According to r2SCAN meta-GGA, Al2InAs3 (P3m1) (-3% biaxial strain in the (0001) plane) has a lattice constant a of 3.989 Å, a lattice constant c of 10.26 Å, a density of 4.624 g/cm³, a mean distance to the nearest neighbour of 2.459 Å, a shortest distance from In to its first shell of neighbours of 2.547 Å and a longest distance from In to its first shell of neighbours of 2.626 Å.
At the r2SCAN meta-GGA level, rock-salt AgCl (Fm-3m) shows a lattice constant a of 5.541 Å, a density of 5.597 g/cm³, a mean distance to the nearest neighbour of 2.770 Å and a mean distance from Ag to its 6 nearest neighbours of 2.770 Å. As measured, it has a = 5.547 Å (sodium chloride structure) and a density of 5.56 g/cm³ (cerargyrite, given as specific gravity).
At the DFT (PBEsol) level, Cd substituting for In (site 1 of 2) in In2GaP3 (P3m1) (under +0.5% of biaxial strain in the (0001) plane ({111} on the underlying cubic axes), 1 in 8) shows a lattice constant a of 4.073 Å, a lattice constant c of 9.934 Å, a mean distance from the doped site to its 4 nearest neighbours of 2.520 Å and a change in volume per atom of 0.195 %.
At the PBE+U level, NaGd4MnO8 (Cmmm) shows a lattice constant a of 5.468 Å, a lattice constant b of 12.27 Å and a lattice constant c of 5.483 Å.
At the DFT (PBEsol) level, zinc-blende HgS shows a lattice constant a of 5.889 Å, a density of 7.567 g/cm³, a mean distance to the nearest neighbour of 2.550 Å and a shortest distance from Hg to another atom of 2.550 Å. Experiment gives it a = 5.85 Å (cF8) and a density of 7.73 g/cm³ (cubic, black, 293 K).
At the DFT (PBEsol) level, TiSiC2 (P-4m2) (-2% biaxial strain in the (110) plane) shows a lattice constant a of 3.176 Å, a lattice constant c of 9.043 Å, a density of 3.644 g/cm³, a mean distance to the nearest neighbour of 1.928 Å, a shortest distance from Si to its first shell of neighbours of 1.889 Å and a longest distance from Si to its first shell of neighbours of 1.913 Å.
According to PBE+D3(BJ), MoTaS4 (P-6m2) has a lattice constant a of 3.227 Å, a lattice constant c of 12.00 Å, a density of 6.217 g/cm³, a mean distance to the nearest neighbour of 2.433 Å, a shortest distance from Mo to its first shell of neighbours of 2.415 Å and a longest distance from Mo to its first shell of neighbours of 2.415 Å.
At the DFT (PBEsol) level, PdNbSi (Pnma) shows a lattice constant a of 6.404 Å, a lattice constant b of 3.744 Å and a lattice constant c of 7.413 Å. As measured, PdNbSi (Pnma) has a = 6.43, b = 3.767, c = 7.444 Å (Guinier powder X-ray diffraction, on the paper's own axes).
According to DFT (PBEsol), rock-salt TaC (at 4 GPa) has a lattice constant a of 4.422 Å, a density of 14.82 g/cm³, a mean distance to the nearest neighbour of 2.211 Å, a shortest distance from Ta to its first shell of neighbours of 2.211 Å, a longest distance from Ta to its first shell of neighbours of 2.211 Å and a change in volume of -1.126 %. As measured, TaC (Fm-3m) at ambient pressure has a = 4.456 Å. As measured, TaC (cubic, Fm-3m) at ambient pressure has a density of 14.5 g/cm³ (293 K).
At the DFT (PBEsol) level, AlBN2 (R3m) shows a lattice constant a of 2.845 Å, a lattice constant c of 14.01 Å, a density of 3.336 g/cm³, a mean distance to the nearest neighbour of 1.641 Å and a shortest distance between two atoms of 1.518 Å.
According to DFT (PBEsol), Rh (Fm-3m) has a lattice constant a of 3.783 Å, a density of 12.63 g/cm³, a mean distance to the nearest neighbour of 2.675 Å and a mean distance from Rh to its 12 nearest neighbours of 2.675 Å. Measurements on it find a = 3.803 Å (fcc, 293 K) and a density of 12.41 g/cm³ (at STP).
According to DFT (PBEsol), Mo (Im-3m) has a lattice constant a of 3.127 Å, a density of 10.42 g/cm³, a mean distance to the nearest neighbour of 2.708 Å, a shortest distance from Mo to its first shell of neighbours of 2.708 Å and a longest distance from Mo to its first shell of neighbours of 2.708 Å. As measured, it has a = 3.15 Å and a density of 10.2 g/cm³ (bc cubic, 293 K).
According to DFT (PBEsol), Al3P2As (P3m1) has a lattice constant a of 3.917 Å, a lattice constant c of 9.599 Å, a density of 2.836 g/cm³ and a mean distance to the nearest neighbour of 2.382 Å.
At the DFT (PBEsol) level, B2 MgAg (Pm-3m) shows a lattice constant a of 3.284 Å, a density of 6.196 g/cm³, a mean distance to the nearest neighbour of 2.844 Å, a shortest distance from Mg to its first shell of neighbours of 2.844 Å and a longest distance from Mg to its first shell of neighbours of 2.844 Å. Measurements on it find a = 3.32 Å (B2) and a density of 6.013 g/cm³ (beta', single crystal, 350 K).
According to DFT (PBE), Mo2W2TaC5 (P3m1) (at 1.5 GPa) has a lattice constant a of 2.937 Å, a lattice constant c of 14.23 Å, a density of 12.51 g/cm³, a mean distance to the nearest neighbour of 2.198 Å, a shortest distance from C to its first shell of neighbours of 2.175 Å and a longest distance from C to its first shell of neighbours of 2.268 Å.
At the DFT (PBE) level, Zn_Al (site 2 of 2) in AlGa2N2P (Cm) (25% Zn) shows a lattice constant a of 12.93 Å, a lattice constant b of 3.309 Å, a lattice constant c of 8.284 Å, a mean distance from the doped site to its 3 nearest neighbours of 2.160 Å and a change in volume per atom of 0.214 %.
According to r2SCAN meta-GGA, GeSi3 (Fmm2) (-1% uniaxial strain along [100]) has a lattice constant a of 3.839 Å, a lattice constant b of 9.461 Å, a lattice constant c of 9.568 Å, a density of 2.998 g/cm³, a mean distance to the nearest neighbour of 2.355 Å and a shortest distance from Ge to its first shell of neighbours of 2.372 Å.
According to DFT (PBE), Al2In2P3As (R3m) has a lattice constant a of 4.091 Å and a lattice constant c of 40.02 Å.
According to PBE+D3(BJ), NbSnTiS6 (P3m1) (+2% uniaxial strain along [11-20]) has a lattice constant a of 3.465 Å, a lattice constant c of 16.99 Å, a density of 4.198 g/cm³, a mean distance to the nearest neighbour of 2.480 Å, a shortest distance from Sn to its first shell of neighbours of 2.523 Å and a longest distance from Sn to its first shell of neighbours of 2.542 Å.
According to DFT (PBEsol), AlRu (R-3m) has a lattice constant a of 4.209 Å, a lattice constant c of 5.151 Å, a density of 8.073 g/cm³, a mean distance to the nearest neighbour of 2.575 Å and a mean distance from Ru to its 8 nearest neighbours of 2.577 Å. Measurements on AlRu (CsCl type (B2), Pm-3m) find a density of 7.87 g/cm³ (theoretical density).
According to DFT (PBE), wurtzite ZnS (P63mc) has a lattice constant a of 3.845 Å and a lattice constant c of 6.306 Å. Experiment gives it a = 3.82, c = 6.26 Å (hexagonal).
At the DFT (PBEsol) level, WGeSi (I4mm) shows a lattice constant a of 3.254 Å, a lattice constant c of 8.003 Å, a density of 11.15 g/cm³ and a mean distance to the nearest neighbour of 2.626 Å.
At the DFT (PBEsol) level, P_C (site 4 of 4) in MoSi3C4 (P3m1) (1 in 16) shows a lattice constant a of 3.111 Å, a lattice constant c of 10.75 Å, a mean distance from the doped site to its 4 nearest neighbours of 2.183 Å and a change in volume per atom of 3.183 %.
At the DFT-LDA level, Si_As (site 2 of 2) in Ga2PAs (R3m) (1 in 8) shows a lattice constant a of 3.875 Å, a lattice constant c of 38.20 Å, a mean distance from the doped site to its 4 nearest neighbours of 2.349 Å and a change in volume per atom of -0.292 %.
According to DFT (PBE), defect chalcopyrite Al2CdTe4 has a lattice constant a of 6.287 Å and a lattice constant c of 11.95 Å. Experiment gives it a = 6.011, c = 12.21 Å (defect chalcopyrite (uncertain), 298 K).
According to DFT (PBEsol), BN (F-43m) (+0.5% biaxial strain in the (111) plane) has a lattice constant a of 3.618 Å, a density of 3.480 g/cm³, a mean distance to the nearest neighbour of 1.561 Å, a shortest distance from B to its first shell of neighbours of 1.561 Å, a longest distance from B to its first shell of neighbours of 1.569 Å and a strain normal to the (111) plane of -0.079 %. As measured, BN (zinc blende, F-43m) has a = 3.615 Å (high-pressure form). As measured, unstrained BN (cubic (c-BN), F-43m) has a density of 3.49 g/cm³.
At the r2SCAN meta-GGA level, Al4W (P1) shows a lattice constant a of 5.198 Å, a lattice constant b of 5.238 Å and a lattice constant c of 9.219 Å.
At the r2SCAN meta-GGA level, In2ScYN4 (I-4m2) shows a lattice constant a of 4.733 Å, a lattice constant c of 9.242 Å, a density of 6.731 g/cm³ and a mean distance to the nearest neighbour of 2.279 Å.
At the DFT (PBE) level, HfTi2VO8 (Pmmm) (+2% uniaxial strain along [001]) shows a lattice constant a of 3.011 Å, a lattice constant b of 6.611 Å, a lattice constant c of 6.767 Å, a density of 5.586 g/cm³, a mean distance to the nearest neighbour of 1.970 Å and a shortest distance from O to its first shell of neighbours of 1.932 Å.
According to r2SCAN meta-GGA, PtCuAl4 (I422) has a lattice constant a of 6.087 Å, a lattice constant c of 4.939 Å, a density of 6.653 g/cm³ and a mean distance to the nearest neighbour of 2.561 Å.
At the DFT (PBE) level, cubic Na2S shows a lattice constant a of 6.561 Å, a density of 1.835 g/cm³, a mean distance to the nearest neighbour of 2.841 Å and a shortest distance from Na to another atom of 2.841 Å. In the lab, Na2S (Fm-3m) shows a = 6.53 Å (fluorite, X-ray diffraction) and a density of 1.856 g/cm³ (cubic, 287 K).
According to DFT (PBEsol), SrAlSiH (P3m1) has a lattice constant a of 4.203 Å, a lattice constant c of 4.799 Å, a density of 3.250 g/cm³, a mean distance to the nearest neighbour of 2.114 Å and a mean distance from Sr to its 3 nearest neighbours of 2.467 Å. Experimentally, SrAlSiH (P3m1) has a = 4.214, c = 4.952 Å (powder).